First-principles data

formula & symmetry & system & theory & remark & result & expt. \\
\hline
Mg3TaIr4 & P4/mmm & neutral Mg-on-Ta antisite, 32-atom cell & DFT-LDA & - & electronic DOS in a window of about ±0.4 eV centered on the Fermi energy 0.377 states/eV per atom & - \\
CoNiCu & P4mm & - & SevenNet-0 (machine-learned potential) & - & min. optical phonon freq. at Γ (imag. as negative) 80.22 cm⁻¹ & - \\
TeO3 & Pnma & - & GW (G₀W₀@r2SCAN) & - & calculated electronic band gap 3.3 eV & TeO3 (VF3-type rhombohedral (phase I, beta-TeO3), R-3c): band gap = 3.25 eV (powder) \\
PtNi2Co & I4/mmm & - & r²SCAN & - & Co magnetic moment 2.05 μB; Ni magnetic moment 0.87 μB; Pt magnetic moment 0.40 μB & - \\
Np3NaRb2S8 & Pc & - & r2SCAN+rVV10 & - & total magnetic moment per atom 0.6 μ_B/atom & - \\
Pt5MgAs & P4/mmm & - & r²SCAN & - & energy below which phonons contribute half of the electrical resistivity at 77 K 11 meV & - \\
Hf5N4 & R-3m & - & Eliashberg theory (on r2SCAN's linear response, with PBEsol's spin-orbit correction) & - & r2SCAN electronic specific heat coefficient γ, including any spin-orbit correction 19.91 mJ/(mol K²); r2SCAN superconducting critical temperature from the anisotropic Eliashberg equations with any spin–orbit coupling (SOC) correction applied 10.9 K; electron-phonon coupling constant 0.97; r2SCAN superconducting transition temperature from isotropic Eliashberg theory including any spin-orbit correction 10.4 K; relative width of the superconducting gap distribution on the Fermi surface in r2SCAN, with any spin-orbit coupling correction 33 %; London magnetic penetration depth of the defect-free crystal (r2SCAN plus any SOC correction) 81 nm & - \\
rock-salt YP & - & - & r2SCAN+rVV10 & - & shear modulus 65 GPa; Young's modulus 159 GPa & - \\
Rh2TeO6 & P4_2/mnm & n-type conduction & HSE06+SOC & - & Seebeck coefficient at 300 K and a carrier concentration of 1e+18 cm⁻³ -589 uV/K; Seebeck coefficient at 300 K and a carrier concentration of 1e+19 cm⁻³ -392 uV/K; Seebeck coefficient at 300 K and a carrier concentration of 1e+20 cm⁻³ -201 uV/K; Seebeck coefficient at 300 K and a carrier concentration of 1e+21 cm⁻³ -54 uV/K & - \\
Cs2SeF6 & P-3m1 & - & r²SCAN & - & mean Bader atomic volume of cesium 33.5 Å³; mean Bader atomic volume of selenium 9.6 Å³; mean Bader atomic volume of fluorine 15.8 Å³ & - \\
alpha-Li3Sb & - & +2.4% biaxial strain in the (0001) plane & PBE0@PBE & - & calculated electronic band gap 1.7 eV & Li3Sb (hexagonal, P63/mmc): band gap = 1.0 eV (n-type) \\
InY2Cl7 & Pnma & - & r2SCAN+rVV10 & has imaginary modes & largest imaginary phonon frequency -18 cm⁻¹; upper limit of the phonon spectrum 301 cm⁻¹ & - \\